1. Sc₂IrPd (space group No. 225): r2SCAN CIE L* 77, color coordinate a* 7, b* value 24, CIELAB chroma 25
2. FeNb₂S₄ (space group No. 164): r2SCAN with spin–orbit coupling μ_orb of Nb (spins ∥ c) -0.002 Bohr magnetons, Nb orbital magnetic moment (spin quantization axis along a) 0.000 Bohr magnetons
3. inverse spinel Mg2SnO4 (space group Imma), Nd on Mg's site, site 4e at 0 0.25 0.64: r2SCAN with HSE06 band edges (remark: 4f levels left out) charge-state transition level (+/0) referenced to the VBM 4.41 eV, charge-state transition level (+/0) under the CBM 0.07 eV
4. K₃NaSi₄ (space group No. 14): r2SCAN shifted to the HSE06 gap zero-frequency electronic refractive index 2.62, clamped-ion dielectric permittivity ε(∞) 6.85, RI at 589 nm 3.36, optical birefringence (λ → ∞) 0.025, birefringence value (Δn) at λ = 589 nm 0.207, lowest photon energy with direct absorption coefficient α_dir ≥ 1 μm⁻¹ 2.01 eV
5. Hf₅Ge₃ (space group No. 193): r2SCAN EPC constant λ 0.28, partial λ of the lowest three phonon branches relative to λ_tot 8 %, superconducting transition temperature 0.00 K, superconducting Tc from anisotropic theory 0.00 K, phonon-enhanced Sommerfeld coefficient 8.4 mJ/(K² mol of formula units), sum of the spin-up and spin-down DOS at the Fermi energy 0.35 per eV per atom
6. NiIrF₆ (space group No. 163): r2SCAN+U mean atoms-in-molecules (AIM) basin volume for Ni 8.7 Å3, mean atoms-in-molecules (AIM) basin volume for Ir 11.9 Å3, mean atoms-in-molecules (AIM) basin volume for F 12.4 Å3
7. tungsten diphosphide (space group No. 12), under uniaxial strain of -1.5% in the [100] direction: r2SCAN (remark: without LO-TO splitting) highest phonon wavenumber at q = 0 (without LO–TO splitting) 500 1/cm [experimental value: unstrained WP2 (C2/m): highest zone-centre phonon 508 cm⁻¹ (single crystal, Raman scattering)]
8. MgNi6Al8 (space group R-3): r2SCAN C15 0.0 GPa
9. CaPtGe (space group No. 198): PBEsol net magnetization 0.0 Bohr magnetons per atom
10. CdInPS (space group R3m), at 300 K: r2SCAN+rVV10 frequency at which the normalised accumulated lattice thermal conductivity reaches 50% 42 1/cm, frequency at which the normalised accumulated lattice thermal conductivity reaches 90% 87 1/cm
11. ThIr₃(101̄1) surface (space group No. 166): r2SCAN specific surface energy 2.1 J m⁻²
12. Ba₁₀Bi₄O₃(101) surface (space group No. 139), terminated by half a plane of BaO, with Ba, BaO and Ba beneath: r2SCAN+rVV10 outward shift δz of outer Ba atoms with respect to mid-slab 0.18 Å, outward shift δz of outer O atoms with respect to mid-slab -0.14 Å
13. BaSr₂CoO₅ (space group No. 140), at T = 300 K: r2SCAN+U median free path of the heat carriers 11 nm, median group velocity of heat-carrying phonons 2.6 km s⁻¹, median lifetime of heat-carrying phonons 3.7 ps
14. Pd₂Ge (space group No. 129): r2SCAN main component Vzz of the EFG tensor at Ge -6.51 ×10²¹ V/m², quadrupole asymmetry parameter for germanium 0.00, Ge quadrupolar coupling constant CQ (absolute value) 30.8 MHz, maximum germanium nuclear quadrupole resonance (NQR) frequency 5.14 MHz
15. In3AlSbAs3 (space group Pm): r2SCAN+SOC formation energy from the elements -0.4 eV atom⁻¹
16. NaH₂SeI (space group No. 51): r2SCAN+rVV10 shifted to the HSE06 gap zero-frequency electronic refractive index 1.82, clamped-ion dielectric permittivity ε(∞) 3.30, RI at 589 nm 1.87, optical birefringence (λ → ∞) 0.187, birefringence value (Δn) at λ = 589 nm 0.217, Abbe number (νd) 22
17. YAgSn₂Se₄ (space group No. 10): r2SCAN with spin–orbit coupling r2SCAN band gap with spin-orbit coupling 0.64 eV
18. rock-salt sodium fluoride, F vacancy diffusion, q = +1: r2SCAN hopping barrier ΔEm for the shortest site-to-site jump (3.25 Å) 0.85 eV
19. alpha-FeC₂O₄·2H₂O: r2SCAN+U+rVV10 nearest-neighbour bond length d(H–O) 0.98 Å, nearest-neighbour bond length d(C–O) 1.25 Å, nearest-neighbour bond length d(Fe–O) 2.10 Å
20. Sr₂ZnN₂ (space group No. 139): r2SCAN with spin–orbit coupling (remark: The undoped crystal's own electrons and holes change the coefficient by 10 μV/K or more up to 10¹⁸ per cm³ at 900 K, and the second set's often at heavier doping and lower temperature too. Those values hang on the gap, and on giving electrons and holes the same relaxation time. r2SCAN usually makes a gap too narrow. HSE06 gives these bands a gap of 1.64 eV) intrinsic a-axis thermopower at 600 K 170 μV K⁻¹, intrinsic a-axis thermopower at 900 K 216 μV K⁻¹, undoped c-axis Seebeck coefficient at 600 K -1119 μV K⁻¹, undoped c-axis Seebeck coefficient at 900 K -854 μV K⁻¹
21. Sr₃In₂P₄ (space group No. 58), In self-interstitial: r2SCAN+rVV10 with HSE06 band edges number of unpaired electrons in the +3 charge state 0.00, number of unpaired electrons in the +2 charge state 1, number of unpaired electrons in the +1 charge state 0.00
22. La6ZnGe2S14 (space group P3): r2SCAN (remark: signs depend on the cell's orientation) r13^ion -1.39 pm/V, r51^ion -0.08 pm/V, r22^ion -0.08 pm/V, r33^ion 0.70 pm/V, r41^ion 0.16 pm/V, r11^ion -0.07 pm/V
23. C₂As₂F₁₂N₂Te₄ (space group No. 14), pressurized to 2 GPa: r2SCAN+D4 V/N 17 Å³ per atom
24. C₅H₉Br₃O₂ (space group No. 11): r2SCAN+rVV10 main component Vzz of the EFG tensor at O -18.4 ×10²¹ V/m², quadrupole asymmetry parameter for oxygen 0.85, O quadrupolar coupling constant CQ (absolute value) 11.4 MHz, maximum oxygen nuclear quadrupole resonance (NQR) frequency 3.09 MHz